[r²SCAN] NiPtAg2 (P4mm, no. 99): field gradient Vzz (Ni) = 2.80 ×10²¹ V/m², field gradient's asymmetry (Ni) = 0.00, quadrupole coupling size (Ni) = 11.0 MHz, highest NQR line (Ni) = 5.48 MHz
[r²SCAN] Bi(TeO3)F (Pca21, no. 29) (remark: signs depend on the cell's orientation): piezoelectric strain coefficient (d15) = -19.9 pC/N, piezoelectric strain coefficient (d24) = 20.1 pC/N, piezoelectric strain coefficient (d31) = 0.5 pC/N, piezoelectric strain coefficient (d32) = 14.3 pC/N, piezoelectric strain coefficient (d33) = -7.0 pC/N
[r²SCAN+U] Na4Cu6O5 (P31c, no. 159): formation energy = -1.00 eV/atom
[HSE] GaAlNSb (Pmc21, no. 26): bulk modulus = 93 GPa
[r²SCAN] Y4SiAsS2 (P2/m, no. 10): elastic constant (C44) = 67.7 GPa, elastic constant (C55) = 67.6 GPa, elastic constant (C66) = 57.7 GPa, elastic constant (C15) = -18.5 GPa, elastic constant (C25) = 15.8 GPa, elastic constant (C35) = 1.2 GPa
[r²SCAN] Y2Rh3Pt (R-3m), (01-12) surface, ending in half a plane of Rh over Y: work function = 3.70 eV
[r²SCAN] Pd14PtZn (Amm2, no. 38): resistivity times mean free path along worst axis = 12.5 ×10⁻¹⁶ Ω m², spin polarisation of current = 13 %
[HSE06+D3] orthorhombic GeS2: volume = 24.5 Å³/atom [experiment: volume = 24.82 Å³/atom (diffraction)]
[r²SCAN] Zr3RhPt2Zn3 (P-62m, no. 189): colour CIELAB (L*) = 77, colour CIELAB (a*) = 0.00, colour CIELAB (b*) = -1, colour CIELAB (C*) = 1
[r²SCAN] BaSrCaMoO6 (F-43m, no. 216): electron density of states mass = 2.5 m_e, effective density of conduction states at 300 K = 9.9e+19 per cm³, distance to the next conduction band = 0.76 eV, hole mass = 2.4 m_e, hole density of states mass = 7.3 m_e, effective density of valence states at 300 K = 4.9e+20 per cm³
[r²SCAN] Ni3RhPt4 (I4/mmm, no. 139): width of hyperbolic range = 0.00 eV, mean interband ε2 from 800 to 2500 nm = 64
[r²SCAN] CaMg5Ni2 (Immm): electrons per atom (filled shells, Ni 3d) = 9.2, band centre from the Fermi level (filled shells, Ni 3d) = -1.45 eV
[HSE] LiGdCl4 (I41/a, no. 88): electronic permittivity = 3.18, refractive index = 1.78, birefringence = 0.040, reflectance below the gap = 0.079, electronic polarisability = 13.9 Å³ per formula unit
[r²SCAN+rVV10] Li2AgPaCl8 (P-1, no. 2): electrons per atom (filled shells, Ag 4d) = 9.9, band centre from the valence band top (filled shells, Ag 4d) = -1.78 eV, electrons per atom (filled shells, Pa 6d) = 2.5, electrons per atom (filled shells, Pa 5f) = 1.6, band centre from the valence band top (filled shells, Pa 5f) = -2.81 eV, electrons per atom (filled shells, Cl 3p) = 5.4
[r²SCAN] Fe2Al (I4/mmm): interband ε2 (0.5 eV) = 26, interband ε2 (0.75 eV) = 32, interband ε2 (1 eV) = 22, interband ε2 (1.25 eV) = 17, interband ε2 (1.5 eV) = 16, interband ε2 (2 eV) = 14
[r²SCAN] GdPu2H8 (Immm, no. 71): field gradient Vzz (Gd) = 8.36 ×10²¹ V/m², field gradient's asymmetry (Gd) = 0.26, quadrupole coupling size (Gd) = 257 MHz, highest NQR line (Gd) = 130 MHz
[r²SCAN+U] Cs2SrPu3O12 (P-1, no. 2): magnetic moment = 0.11 μB/atom
[r²SCAN] In2Al4O9 (P-3c1, no. 165): bulk modulus = 224 GPa
[r²SCAN] NaGd(SO4)2 (P21/m), 155Gd Mössbauer spectrum: isomer shift against a source in SmPd3 (Gd) = 0.62 mm/s, quadrupole coupling (Gd) = 4.50 mm/s, field gradient Vzz (Gd) = 10.2 ×10²¹ V/m², field gradient's asymmetry (Gd) = 0.59
[r²SCAN] LaCuZnP2 (P3m1, no. 156) (remark: without LO-TO splitting): highest zone-center phonon = 330 cm-1
[r²SCAN with HSE06 band edges] Nb3Pb/CdZnTe2 (001) (remark: this method failed its lab check): electron barrier = 0.65 eV, hole barrier = 0.82 eV
[r²SCAN+U] NiPtIrO6 (P-31c, no. 163): log moment slope with log volume = 0.38, hydrostatic bulk modulus = 146 GPa
[r²SCAN+U] Cs2NaMnF6 (I4/mmm, no. 139), at 300 K: lattice thermal conductivity = 1.5 W/(m K), isotopically pure lattice thermal conductivity = 1.5 W/(m K), lattice thermal conductivity in 100 nm grains = 1.2 W/(m K), lattice thermal diffusivity = 0.69 mm²/s, isochoric heat capacity = 2.24 MJ/(m³ K), heat capacity weighted anharmonic linewidth percent of frequency = 5.7
[r²SCAN] Ni6AlSb (P4/mmm) (remark: metallic, and in good metals electrons carry most of the heat): bulk over shear modulus = 2.11, longitudinal sound speed = 6.00 km/s, transverse sound speed = 3.24 km/s, mean sound speed = 3.61 km/s, Debye temperature = 473 K, minimum lattice thermal conductivity = 1.3 W/(m K)
[r²SCAN shifted to the HSE06 gap] ZrGe2O6 (P-31m): refractive index at long wavelengths = 1.97, electronic permittivity = 3.90, refractive index at 589 nm = 2.01, birefringence at long wavelengths = 0.001, birefringence at 589 nm = 0.003, Abbe number = 44
[HSE06+BSE] scheelite SrWO4 (I41/a, no. 88): binding energy of the lowest direct exciton = 1.814 eV, energy of the lowest bright exciton = 4.596 eV, refractive index at 589 nm with excitons = 1.948 [experiment: refractive index = 1.8719 (at 589 nm, along c)]
[r²SCAN] Zr5Ga2Sn (I4/mcm): mean Bader basin volume (Zr) = 18.4 Å³, mean Bader basin volume (Ga) = 23.4 Å³, mean Bader basin volume (Sn) = 31.7 Å³
[r²SCAN shifted to the HSE06 gap] PrSbO4 (P21/c, no. 14) (remark: 4f levels left out): onset of direct absorption at 1 per μm = 5.27 eV, theoretical onset above band gap = 0.30 eV, onset of direct absorption at 10 per μm = 5.94 eV, direct absorption at 589 nm = 0.00 per μm, efficiency of an ideal solar cell 0.5 μm thick by direct absorption = 0.0 %
[HSE] Cs2KAsBr6 (Fm-3m): theoretical least direct gap = 3.68 eV, theoretical band gap with spin-orbit coupling = 3.61 eV
[r²SCAN] Nb4GeC2N (P-6m2, no. 187): field gradient Vzz (Ge) = -16.7 ×10²¹ V/m², field gradient's asymmetry (Ge) = 0.00, quadrupole coupling size (Ge) = 78.9 MHz, highest NQR line (Ge) = 13.2 MHz, field gradient Vzz (C) = 0.33 ×10²¹ V/m², field gradient's asymmetry (C) = 0.00
[r²SCAN+rVV10 shifted to the HSE06 gap] Gd3BiO4I4 (Amm2, no. 38): onset of direct absorption at 1 per μm = 4.04 eV, theoretical onset above band gap = 0.13 eV, onset of direct absorption at 10 per μm = 4.25 eV, direct absorption at 589 nm = 0.00 per μm, efficiency of an ideal solar cell 0.5 μm thick by direct absorption = 0.0 %
[r²SCAN+rVV10, from the optical spectrum] SrIrIn2 (Cmcm, no. 63): plasma energy of the free electrons = 4.24 eV